Values from experiment

Experiment gives H5C2SN2O2 (Pna21, Z = 8, 143 K, diffraction) a conventional cell volume of 988 Å³.